Calculated properties

At the TPSS level, half-Heusler FeSbTa shows an enthalpy of formation of -0.3 eV per atom.
At the r²SCAN+U level, Ba3MnNbO7 (space group I4mm) shows an enthalpy of formation of -3.0 eV per atom.
According to PBEsol, K8SeTe3 (space group #221) (remark: doubtful) has a reciprocal of the direction-averaged inverse hole effective mass of 7.845 m₀.
At the PBEsol level, AgPd (space group #129) shows a mean atomic volume of 16 Å^3/atom.
At the HSE06 level, TmAgPo2 (space group P-421m) (remark: 4f levels left out) shows a calculated smallest direct gap of 0.96 eV.
According to PBEsol, BaDyS2 (space group #227) (wavelength: 555, thickness: 200) has a reflectance contrast between polarisations at 555 nm of 0 points.
At the PBEsol level, B32 CdLi shows a density of electronic states g(E) within roughly 0.2 eV on either side of the Fermi level of 0.325 states/eV per atom, a Fermi-surface average of vF of 10.37 10⁵ m/s, a direction-averaged ωp of 7.357 eV and a product of resistivity and electron mean free path, averaged over directions of 9.959 10⁻¹⁶ Ω m².
According to r²SCAN+D4, yttrium fluoroselenide (space group #59) has an enthalpy of formation of -3.1 eV per atom.
At the r²SCAN+rVV10 level, Ba2O6PdU (space group #12) shows an enthalpy of formation of -2.8 eV per atom.
According to r²SCAN+U, NiO6PoRa2 (space group #166) has a calculated smallest direct gap of 1.10 eV.
At the spin-polarised G0W0 from r²SCAN (with PBE+U's spin-orbit coupling added) level, O'3-sodium nickel oxide (start: r²SCAN) shows a QP gap Eg (G0W0/r2SCAN, with spin-orbit interaction) of 1.13 eV, a splitting between majority- and minority-spin CBMs in r²SCAN-based G0W0 with spin-orbit interaction of 0.00 eV and an E(lowest empty d) − E_CBM (G₀W₀/r²SCAN + SOC) of 0.00 eV.
According to PBEsol, cubic boron phosphide (+1.2% [111] uniaxial strain) has a compression modulus of 163 GPa. Experiment gives unstrained BP (zinc blende, F-43m) a bulk modulus of 173 GPa (elastic measurements).
According to PBE, CaH3Pt (space group #221) has an enthalpy of formation of -0.5 eV per atom.
At the HSE06 level, Mg2S5Zn3 (space group #5) shows a calculated smallest direct gap of 3.81 eV.
According to r²SCAN, the neutral point defect O_i in SeTe7W4 (space group #8) (relative to the pure elements, supercell of 24 atoms) (remark: doubtful: it includes the strain energy of another functional's geometry) has a formation energy of -0.9 eV.
According to QSGW with the vertex, NaSbTe2 (space group #194) has an Eg (QSGW with vertex corrections) of 0.94 eV and a lowest direct QP bandgap (QSGW incl. vertex correction) of 1.24 eV. As measured, NaSbTe2 (alloy, Fm-3m) has a band gap of 0.47 eV.